{"compound": "RbEuBr₃", "space_group": "I4/mcm", "method": "HSE", "calculated minimum vertical gap between the valence and conduction bands [eV]": 2.94}
{"compound": "C₁₁H₁₈N₄O₂S₂", "space_group": "P-1", "method": "HSE", "calculated minimum vertical gap between the valence and conduction bands [eV]": 3.54, "bandgap calculated with spin–orbit coupling (SOC) [eV]": 3.51}
{"compound": "Gd(SeO₄)Cl", "space_group": "C2/m", "method": "r²SCAN", "calculated minimum vertical gap between the valence and conduction bands [eV]": 3.48}
{"compound": "Ag₂MgSiSe₃S", "space_group": "Cm", "method": "HSE", "calculated minimum vertical gap between the valence and conduction bands [eV]": 2.02, "bandgap calculated with spin–orbit coupling (SOC) [eV]": 1.94}
{"compound": "Ba6PtO5", "space_group": "C2/m", "method": "HSE", "calculated minimum vertical gap between the valence and conduction bands [eV]": 3.02, "bandgap calculated with spin–orbit coupling (SOC) [eV]": 2.90, "calculated lowest direct bandgap including spin-orbit interaction [eV]": 2.96}
{"compound": "titanite-type MnSi₂O₅", "method": "HSE", "calculated minimum vertical gap between the valence and conduction bands [eV]": 5.42}
{"compound": "TlScHf₂S₆", "space_group": "P-31m", "method": "HSE", "calculated minimum vertical gap between the valence and conduction bands [eV]": 2.67, "bandgap calculated with spin–orbit coupling (SOC) [eV]": 2.05}
{"compound": "Sr₂OTe", "space_group": "P4/nmm", "method": "HSE", "calculated minimum vertical gap between the valence and conduction bands [eV]": 2.80}
{"compound": "RbAl(SO4)2", "space_group": "C2/m", "method": "HSE", "calculated minimum vertical gap between the valence and conduction bands [eV]": 7.76, "bandgap calculated with spin–orbit coupling (SOC) [eV]": 7.72}
{"compound": "CsLuP2S6", "space_group": "P-1", "method": "r²SCAN+rVV10", "calculated minimum vertical gap between the valence and conduction bands [eV]": 2.90}
{"compound": "Ba₃Fe₁₀SnO₂₀", "space_group": "C2/m", "method": "HSE", "calculated minimum vertical gap between the valence and conduction bands [eV]": 3.79, "bandgap calculated with spin–orbit coupling (SOC) [eV]": 3.79}
{"compound": "CoTa2O6", "space_group": "P42/mnm", "method": "PBE+D3", "remark": "D3 may have made this false", "calculated minimum vertical gap between the valence and conduction bands [eV]": 0.61, "experiment": "band gap = 3.22 eV (trirutile, powder, UV-Vis diffuse reflectance)"}
{"compound": "ZnMo₃Te₄", "space_group": "P-1", "method": "r²SCANh", "calculated minimum vertical gap between the valence and conduction bands [eV]": 1.44, "ρ [g/cm³]": 7.21}
{"compound": "TiPoO₄", "space_group": "Cmc2₁", "method": "r²SCANh", "calculated minimum vertical gap between the valence and conduction bands [eV]": 4.01, "bandgap calculated with spin–orbit coupling (SOC) [eV]": 3.65, "ρ [g/cm³]": 7.07, "energy above the lowest-energy combination of other phases [meV atom⁻¹]": 32}
{"compound": "columbite-type NiV₂O₆", "method": "HSE", "calculated minimum vertical gap between the valence and conduction bands [eV]": 3.24}
{"compound": "K₂PuSbS₄", "space_group": "P2/m", "method": "HSE", "calculated minimum vertical gap between the valence and conduction bands [eV]": 2.00}